DFT results

Compound & Space group & Case & Functional & MLIP harmonic C$_V$(298 K) [J/(mol K)] & measured \\
\hline
InLuPbS$_4$ & Pnma & element: Pb & a learned potential, harmonic, at constant volume, on a structure that the potential relaxed and DFT didn't & 162.4 & - \\
La$_2$SeS$_2$ & Pnma & - & a learned potential, harmonic, at constant volume, on a structure that the potential relaxed and DFT didn't & 118.0 & - \\
TaLiH$_4$ & R-3m & element: H & PET-MAD, harmonic, at constant volume, on a structure that the potential relaxed and DFT didn't & 61.2 & - \\
Ca6BiAsN2 & P4/mmm & - & a learned potential, harmonic, at constant volume, on a structure that the potential relaxed and DFT didn't & 224 & - \\
Sr2PdC3 & P-3m1 & - & a learned potential, harmonic, at constant volume, on a structure that the potential relaxed and DFT didn't & 100.8 & - \\
KIO3 & P212121 & - & a learned potential, harmonic, at constant volume, on a structure that the potential relaxed and DFT didn't & 101.0 & KIO3 (P1): heat capacity = 106 J/(mol K) (298.15 K, evaluated compilation) \\
Mo$_3$SiTe$_3$ & P6$_3$/m & element: Te & a learned potential, harmonic, at constant volume, on a structure that the potential relaxed and DFT didn't & 161.7 & - \\
ZrAg$_2$Rb$_2$S$_4$ & C222 & element: Rb & a learned potential, harmonic, at constant volume, on a structure that the potential relaxed and DFT didn't & 209.7 & - \\
CrCs$_2$O$_3$ & C2/c & - & a learned potential, harmonic, at constant volume, on a structure that the potential relaxed and DFT didn't & 123.6 & - \\
xenotime yttrium(III) phosphate (YPO4) & - & element: Y & a learned potential, harmonic, at constant volume, on a structure that the potential relaxed and DFT didn't & 97.2 & heat capacity = 103.81 J/(mol K) (298 K) \\
ScBSe$_3$ & C2/m & element: B & a learned potential, harmonic, at constant volume, on a structure that the potential relaxed and DFT didn't & 107.0 & - \\
SnBaCl$_4$ & Amm2 & - & a learned potential, harmonic, at constant volume, on a structure that the potential relaxed and DFT didn't & 144.6 & - \\
In$_3$Ba$_3$Ge$_{20}$ & Pm-3n & element: Ba & a learned potential, harmonic, at constant volume, on a structure that the potential relaxed and DFT didn't & 616 & - \\
BaBOF$_3$ & Cc & - & a learned potential, harmonic, at constant volume, on a structure that the potential relaxed and DFT didn't & 106.2 & - \\
ReBaO$_3$Cl$_3$ & P31c & - & a learned potential, harmonic, at constant volume, on a structure that the potential relaxed and DFT didn't & 166.4 & - \\
CdErCsTe$_3$ & Cmcm & element: Cs & a learned potential, harmonic, at constant volume, on a structure that the potential relaxed and DFT didn't & 147.0 & - \\
IrNaCs$_2$I$_6$ & P-3m1 & element: Cs & a learned potential, harmonic, at constant volume, on a structure that the potential relaxed and DFT didn't & 244 & - \\
Bi2MnO6 & P312 & - & a learned potential, harmonic, at constant volume, on a structure that the potential relaxed and DFT didn't & 174.6 & - \\
SrRbAs & F-43m & element: Sr & a learned potential, harmonic, at constant volume, on a structure that the potential relaxed and DFT didn't & 73.2 & - \\
LiSn3 & Pm-3m & - & a learned potential, harmonic, at constant volume, on a structure that the potential relaxed and DFT didn't & 97.2 & - \\
Co2CrBr6 & Pnnm & - & a learned potential, harmonic, at constant volume, on a structure that the potential relaxed and DFT didn't & 216.0 & - \\
Li2Lu2Cu2P3 & P-3m1 & - & a learned potential, harmonic, at constant volume, on a structure that the potential relaxed and DFT didn't & 197.1 & - \\
Sr4IrPt3 & P63/mmc & - & a learned potential, harmonic, at constant volume, on a structure that the potential relaxed and DFT didn't & 195.2 & - \\
Na$_5$KB$_6$O$_{12}$ & C2 & element: Na & a learned potential, harmonic, at constant volume, on a structure that the potential relaxed and DFT didn't & 386 & - \\